Computed values

MnMgO3 [Pnma, no. 62]; r2SCAN+U; average on-site IFC (Mg) 140 N/m; average on-site IFC (Mn) 443 N/m; average on-site IFC (O) 232 N/m
rhombohedral BTO [R3m, no. 160], 300 K; DFT (r2SCAN); κ_L,a 7.5 W m⁻¹ K⁻¹; lattice thermal conductivity along [010] 7.5 W m⁻¹ K⁻¹; lattice thermal conductivity along the c axis 7.0 W m⁻¹ K⁻¹; vs expt.: BaTiO3 (P4mm): thermal conductivity 5.5 W/(m K) (in the basal plane, 300 K, steady state), thermal conductivity 2.7 W/(m K) (single crystal, along c, 295 K, scanning thermal microscopy)
Al4Ac [I4/mmm, no. 139]; DFT-PBEsol; modulus of rigidity (G) 30 GPa; tensile modulus 79 GPa
rutile GeO2 [P42/mnm], Al on Ge's site next to Si on Ge's site; hybrid DFT (HSE06); complex binding energy for Al_Ge^× + Si_Ge^× -> (Al_Ge–Si_Ge)^× (positive = bound) 0.17 eV; complex binding energy for Al_Ge′ + Si_Ge^× -> (Al_Ge–Si_Ge)′ (positive = bound) 0.00 eV
BiMgO5As(01-1) [P-1, no. 2], outermost layer O, subsurface O; DFT (r2SCAN); calculated forbidden gap width at the crystal surface 3.56 eV
ZnCuMn4N2 [Amm2, no. 38]; DFT (r2SCAN); manganese 3d density of states at the Fermi energy per eV per manganese atom 0.31; copper 3d density of states at the Fermi energy per eV per copper atom 0.091; zinc 3d density of states at the Fermi energy per eV per zinc atom 0.008; nitrogen 2p density of states at the Fermi energy per eV per nitrogen atom 0.086
InMg2PN4 [Pmn2_1, no. 31]; r2SCAN+D4 (remark: doubtful); directionally averaged hole effective mass (harmonic mean) 1.665 mₑ
Mn5CoO12 [C2/m, no. 12]; r2SCAN+U+rVV10; average electron effective mass 2.60 mₑ